DFT results

K2NaIn3Cl6 in C2/m was studied in r2SCAN+rVV10, where its volume per atom equals 28.9 Å^3/atom.
Within SevenNet-l3i5 (machine-learned potential), MgCdSSe in #31 is found to have a volume per atom of 26.4 Å^3/atom.
FeRh7Bi16 in #1 was studied in r2SCAN+rVV10, where its volume per atom equals 24.4 Å^3/atom.
Within r²SCAN, La5Zn2Sb in #140 is found to have a volume per atom of 30.8 Å^3/atom.
Within PBEsol, rhombohedral LaFeO3 in R-3c (-1.2% biaxial strain in the (0001) plane) (remark: doubtful) is found to have a volume per atom of 11.0 Å^3/atom. As measured, unstrained LaFeO3 (Pnma) has a volume of 12.10 Å³/atom (50 K, diffraction).
Within AM05, KNbO3 in #38 (2.5 GPa) is found to have a volume per atom of 12.7 Å^3/atom. When KNbO3 (Amm2) at ambient pressure is measured, the volume is 12.94 Å³/atom (diffraction).
Within PET-OMat-S+D3(BJ) (machine-learned potential), CsKLaBiSe4 in #10 is found to have a volume per atom of 33.0 Å^3/atom.
Within r²SCAN, Hf3Zn2Ga2 in #71 is found to have a volume per atom of 17.5 Å^3/atom.
CuAuGeSe3 in P-1 was studied in r2SCAN+rVV10, where its volume per atom equals 23.9 Å^3/atom.
Within r²SCAN, Hf3NbN3 in #160 is found to have a volume per atom of 13.0 Å^3/atom.
Within r²SCAN, Y3Rh7P4 in #12 is found to have a volume per atom of 15.7 Å^3/atom.
MoP2 in #36 (biaxially strained by +1% in the (100) plane) was studied in PBEsol, where its volume per atom equals 14.6 Å^3/atom.
Sc6S5 in #12 was studied in r²SCAN, where its volume per atom equals 18.7 Å^3/atom.
Within MACE-MPA-0 (machine-learned potential), YbNi4Zn in #216 is found to have a volume per atom of 13.3 Å^3/atom.
Cs6OTe2 in #225 was studied in PBEsol, where its volume per atom equals 40.7 Å^3/atom.
SrZn2PbTeSe3 in #6 was studied in PBEsol, where its volume per atom equals 27.9 Å^3/atom.